First-principles data

Q: What does MACE-MPA-0 (machine-learned potential) give for RbPrSe2 (R-3m) (+1.6% biaxial strain in the (10-10) plane)?
A: The V/N is 35 A^3/atom.
Experimentally, unstrained RbPrSe2 (R-3m) has a volume of 32.34 Å³/atom (153 K, diffraction).

Q: What does PBEsol give for ordered Sn₀.₂₅Ge₁.₇₅Pb (No. 156)?
A: The bulk modulus K is 46 GPa.

Q: What does revPBE give for hauerite (MnS2) (Pa-3)?
A: The μ_spin(Mn) is 4.10 μB.
Experimentally, MnS2 (Pa-3) has an ordered moment of 5 μB (pyrite, for Mn).

Q: What does r2SCAN give for Ba4RhPd (P21/c)?
A: The minimum barium–rhodium bond distance d_min is 3.03 Å and the minimum barium–palladium bond distance d_min is 3.16 Å.

Q: What does r2SCAN give for HfCr₂MnS₆ (No. 146)?
A: The elastic tensor component C15 is -0.4 GPa.

Q: What does r2SCAN give for InAuPtBa (No. 160)?
A: The ratio of absorption cross-section to particle volume for a small sphere suspended in water at wavelengths of 400 to 700 nm is 27 μm²/μm³ and the ratio of absorption cross-section to particle volume for a small sphere suspended in water at wavelengths of 700 to 1350 nm is 5.7 μm²/μm³.

Task: estimate the r2SCAN result for the (110) facet of YGe₂ (No. 63) (top layer Ge, then Ge and Y).
Answer: mean of the two principal surface stresses (tension positive) -0.2 N/m

Q: What does HSE06 give for Rh₃ZnO₆ (No. 65)?
A: The highest Rh on-site moment magnitude within atom-centered spheres is 0.81 μB.

Task: estimate the HSE06 result for the (001) facet of Mo₆Nb₅Ta (No. 71) (6.8 Å film).
Answer: density of states N(E) averaged over approximately EF ± 0.2 eV 0.941 states/eV per atom

Q: What does r2SCAN give for Cs2LiAlCl6 (Fm-3m)?
A: The lowest zone-center optical phonon frequency (negative if imaginary) is 61.75 cm⁻¹, the average ε∞ is 2.865, the long-wavelength refractive index n∞ averaged over polarisation directions is 1.693 and the birefringence (ne − no) is 0.000.

Task: estimate the PET-OMat-S (machine-learned potential) result for IrScMgGe (No. 216).
Answer: lowest zone-center optical phonon frequency (negative if imaginary) 109.4 cm⁻¹, mean κ_lat (T = 300 K) 1.958 W/(m·K) and mean phonon thermal conductivity κph at 300 K, excluding phonon-isotope scattering 1.970 W/(m·K)

Task: estimate the r2SCAN result for TiGd₂O₅ (No. 62).
Answer: V/N 14 A^3/atom

Q: What does r2SCAN give for Rh7Al (Fm-3m)?
A: The V/N is 14 A^3/atom.

Q: What does r2SCAN+rVV10 give for β-V₂O₅?
A: The electron effective mass me* along the b direction is 0.55 m₀ and the electron effective mass along a is 1.4 m₀.

Q: What does r2SCAN give for ZnIrHf₂ (No. 11)?
A: The ratio of absorption cross-section to particle volume for a small sphere suspended in water at wavelengths of 400 to 700 nm is 15 μm²/μm³ and the ratio of absorption cross-section to particle volume for a small sphere suspended in water at wavelengths of 700 to 1350 nm is 4.9 μm²/μm³.

Task: estimate the r2SCAN result for D022-Ga₃Ti.
Answer: L* value 78, color coordinate a* -1, CIELAB b* (+ yellow, − blue) -4 and CIE 1976 a,b chroma 4

Q: What does r2SCAN+SOC give for ordered Rb₀.₅K₀.₂₅Na₀.₂₅H (No. 63)?
A: The r2SCAN+SOC band gap is 3.25 eV.

Q: What does r2SCAN give for Sr4AgIn12 (Im-3m)?
A: The average Bader charge of Sr is 1.30 e, the average Bader charge of Ag is -0.52 e and the average Bader charge of In is -0.39 e.

Q: What does PBE give for spinel CuRh2S4 (Fd-3m)?
A: The longitudinal acoustic velocity (vL) is 5.29 km/s, the transverse sound velocity is 2.48 km/s and the Debye characteristic temperature is 322 K.

Q: What does r2SCAN give for Zn₃Pd (No. 63)?
A: The ρ(300 K) is 10 μΩ-cm.

Task: estimate the HSE06 result for ordered Mg₀.₄Hg₀.₂Zn₀.₄Te (No. 160).
Answer: calculated VBM–CBM gap 1.4 eV

Q: What does r2SCAN+rVV10 give for C₁₀H₁₅N₃O₈ (No. 1)?
A: The calculated minimum vertical gap between the valence and conduction bands is 4.68 eV.

Task: estimate the r2SCAN and HSE06 result for CaPdIrO6 (P-31c).
Answer: static dielectric constant κ 15

Task: estimate the r2SCAN result for Ca8Rh2Cu (Cm).
Answer: partial DOS of Ca 3d states at EF per eV and Ca atom 0.40, partial DOS of Rh 4d states at EF per eV and Rh atom 0.19 and partial DOS of Cu 3d states at EF per eV and Cu atom 0.042